DFT results

Cm AlGa3N4(010) [wurtzite (11-20)]/Pbam Ca2SnO4(010)
functional: r²SCAN+rVV10
work of separation per unit area: 1.80 J/m2
shortest interatomic distance across the interface: 1.50 Å
interface dipole barrier: 0.0339 eV

B31 rhodium monosilicide
functional: r²SCAN
volume: 13.7 Å³/atom
lab value: RhSi (P21/c): volume 13.04 Å³/atom (diffraction)

Bi3InSn2Se8 (C2/m), Zr on Bi's site, site 2a at 0 0 0
functional: HSE
(1+/0) level relative to the valence band maximum: 0.65 eV
(1+/0) level's depth below the conduction band minimum: 0.00 eV

EuGe2Ru2 (I4/mmm), (101) slab, terminated by Ru over Ge
functional: r²SCAN
workfunction: 4.44 eV

Au5Sc4Ti (P4/mmm)
functional: r²SCAN
compression modulus: 120 GPa

SbSiTe3 (R-3), As on Te's site, in the growth that favours it most
functional: r²SCAN+rVV10 with HSE06 band edges
formation energy for E_F in the middle of the band gap: 0.03 eV

Ag2CdSnS4 (I-42m)
functional: r²SCAN+rVV10
m_h* (ab plane): 0.84 m₀
m_h* (∥ c): 0.88 m₀

laffittite (AgAsHgS3)
functional: r²SCAN
electric field gradient (EFG) V_zz at silver nuclei: 11.9 ×10²¹ V/m²
EFG asymmetry parameter η at the Ag site: 0.77
electric field gradient (EFG) V_zz at arsenic nuclei: -17.2 ×10²¹ V/m²
EFG asymmetry parameter η at the As site: 0.22
modulus of the arsenic nuclear quadrupole coupling e²Qq/h: 129 MHz
highest As NQR frequency: 65.1 MHz

Ag2Cl8NaPt (P2/m)
functional: HSE
computed lowest direct bandgap: 0.39 eV

Li2O4Rb2Sn (C2/m)
functional: HSE
computed lowest direct bandgap: 4.58 eV
computed E_gap with SO coupling: 4.30 eV
computed minimum direct band gap with spin-orbit coupling: 4.58 eV

Ba3MgSn3 (C2/m)
functional: r²SCAN
compression modulus: 32 GPa

SrGeWO6 (P312)
functional: r²SCAN
number of 4s electrons per germanium atom in filled states: 0.6
occupied Ge 4s band center relative to the valence band maximum: -6.68 eV
number of 4p electrons per germanium atom in filled states: 0.9
occupied Ge 4p band center relative to the valence band maximum: -4.09 eV
number of 5d electrons per tungsten atom in filled states: 3.0
occupied W 5d band center relative to the valence band maximum: -3.77 eV